Simulation summary

[r2SCAN+rVV10] BaPb2S3 [Immm]: Vzz at the Ba nucleus = -5.87 ×10²¹ V/m², EFG asymmetry parameter η at the Ba site = 0.71, size of the Ba NMR quadrupolar coupling CQ = 33.5 MHz, highest zero-field quadrupole resonance frequency of the Ba nuclei = 18.1 MHz, Vzz at the Pb nucleus = 4.93 ×10²¹ V/m², EFG asymmetry parameter η at the Pb site = 0.09
[r²SCAN] Ca₃Ni₄Sn₂ [C2/m]: reflectance at 450 nm = 48 %, reflectance at 550 nm = 47 %, reflectance at 633 nm = 51 %, reflectance at 650 nm = 51 %
[HSE] MgMn2Se2Te [Imm2], on the lattice of MgZn2Se2Te: largest local spin magnetic moment μ_spin = 4.539 μ_B
[r²SCAN] In₃SeS₃(100) [I4̄3m], outermost layer In₃SeS₂, subsurface S: γ_surf = 0.23 J m⁻²
[r²SCAN] BiGeF₇ [P2₁]: maximum TSM electromechanical coupling k² = 2.1 %, maximum effective transverse piezoelectric stress constant of a clamped thin film = 0.16 C/m², largest energy harvesting figure of merit e31,f²/ε = 0.28 GPa
[r²SCAN] ZrMn₂GeC [Cmcm]: Zr 4d orbital occupancy per atom = 2.9, occupied Zr 4d band centre relative to EF = -3.09 eV, Mn 3d orbital occupancy per atom = 5.8, occupied Mn 3d band centre relative to EF = -2.65 eV, Ge 4s orbital occupancy per atom = 1.4, occupied Ge 4s band centre relative to EF = -9.77 eV
[r²SCAN] PdPt4 [Immm]: Im ε_inter at ħω = 3 eV = 11, Im ε_inter at ħω = 5 eV = 4.5
[r²SCAN] Sr₂Pd₄AgSn₃ [P4̄m2]: ρλ along the worst axis = 26.6 ×10⁻¹⁶ Ω m²
[r²SCAN] tetragonal Ba₂YCu₃O₆, for T = 300 K: median group speed of heat-carrying modes in the direction of poorest heat conduction = 1.9 km/s, median τph (heat carriers, lowest-κ direction) = 23 ps
[r²SCAN] CaVC [P1]: V/N = 20.9 Å³ per atom
[r²SCAN] Zr3CoGa [C2/m]: E_f = -0.30 eV/atom
[r²SCAN] CrMnPtGa [F4̄3m]: average Cr Bader charge = 0.63 e, average Mn Bader charge = 0.66 e, average Pt Bader charge = -1.53 e, average Ga Bader charge = 0.24 e
[r2SCAN shifted to the HSE06 gap] K₃PbIrO₆ [R3̄c]: refractive index in the long-wavelength limit = 2.47, clamped-ion dielectric permittivity ε(∞) = 6.09, optical anisotropy Δn in the long-wavelength limit = 1.170, birefringence Δn at 589 nm = 4.669, direct absorption onset at α = 1 μm⁻¹ = 1.79 eV
[r²SCAN] ScInF₆ [R3̄] (remark: without LO-TO splitting): ω_max(Γ) = 618 cm-1
[r2SCAN+rVV10] DyTmH2Cl4 [P-6m2]: V/N = 18.9 Å³ per atom
[r2SCAN+rVV10] film of MgB₂(101̄0) (P6/mmm) on W₂C(101) (Pbcn): interfacial work of separation = 5.37 J m⁻², minimum atom–atom distance between film and substrate = 1.56 Å, contact potential difference V_CPD = 0.10 eV
[HSE06 + SOC] SbTe [P3̄m1]: undoped Seebeck coefficient at 300 K in the density-of-states scattering model = 11 μV/K, undoped Seebeck coefficient at 600 K in the density-of-states scattering model = -17 μV/K, undoped Seebeck coefficient at 900 K in the density-of-states scattering model = -11 μV/K
[r²SCAN] NbCrP [P6̄2m]: logarithmic volume derivative of the magnetic moment = 2.98, incompressibility K = 192 GPa
[HSEsol] CaGe₄O₉ [C2], (010) in-plane biaxial strain of +1%: computed direct band gap = 4.958 eV
[r2SCAN+D4] KNa₂CdH₅ [Immm] (remark: without LO-TO splitting): ω_max(Γ) = 1417 cm-1
[r²SCAN] Mn₃PdPt₄ [Cmmm]: V/N = 14.8 Å³ per atom
[r²SCAN] ZrCuSi₂(100) [P4/nmm], film 5.5 angstroms in thickness: average DOS within approximately ±0.2 eV of the Fermi level = 0.503 states/eV per atom
[r2SCAN + SOC] Zr₂TiSnO₈ [P2], n-type carriers: 600 K Seebeck coefficient when doped to 1e+18 carriers per cubic centimeter = -770 μV/K, 600 K Seebeck coefficient when doped to 1e+19 carriers per cubic centimeter = -572 μV/K, 600 K Seebeck coefficient when doped to 1e+20 carriers per cubic centimeter = -374 μV/K, 600 K Seebeck coefficient when doped to 1e+21 carriers per cubic centimeter = -176 μV/K
[r²SCAN] Zr₂WMn₃ [R3̄m]: V/N = 16.1 Å³ per atom
[r2SCAN+rVV10] RbTlI₂ [P4/mmm]: E_f = -1.21 eV/atom
[r2SCAN+rVV10] CaMgAsI [R3̄m]: Vzz at the Ca nucleus = -0.113 ×10²¹ V/m², EFG asymmetry parameter η at the Ca site = 0.00, size of the Ca NMR quadrupolar coupling CQ = 0.111 MHz, highest zero-field quadrupole resonance frequency of the Ca nuclei = 0.024 MHz, Vzz at the Mg nucleus = 0.165 ×10²¹ V/m², EFG asymmetry parameter η at the Mg site = 0.00
[r²SCAN] La2(CN2)NBr [Cmmm]: computed electronic band gap = 2.02 eV
[r2SCAN+rVV10] PbSb2O6-type SrSb₂O₆ [P3̄1m]: V/N = 14.3 Å³ per atom [lab value: volume = 14.35 Å³/atom (294 K, diffraction)]
[r2SCAN+rVV10] AgInTe0.75Se1.25 [I-42d], random alloy: V/N = 29.6 Å³ per atom
[r2SCAN+rVV10] MoV₂S₆ [R3̄], at the lattice parameters of MoSn₂S₆ (remark: without LO-TO splitting): ω_max(Γ) = 298 cm-1
[r²SCAN] TiFeRuSi [F4̄3m]: maximum longitudinal piezoelectric coefficient e33* = 0.02 C/m², highest longitudinal piezoelectric charge constant d = 0.1 pC/N, highest shear-mode piezoelectric charge coefficient = 0.2 pC/N, hydrostatic piezoelectric strain coefficient (magnitude) = 0.0 pC/N, maximum longitudinal piezoelectric voltage coefficient g33* = 0.2 mV m/N, square of the maximum thickness-mode electromechanical coupling factor = 0.0 %
[r²SCAN] Ca₃Zn₂In [P4/mmm]: size of the In NMR quadrupolar coupling CQ = 128 MHz, highest zero-field quadrupole resonance frequency of the In nuclei = 21.3 MHz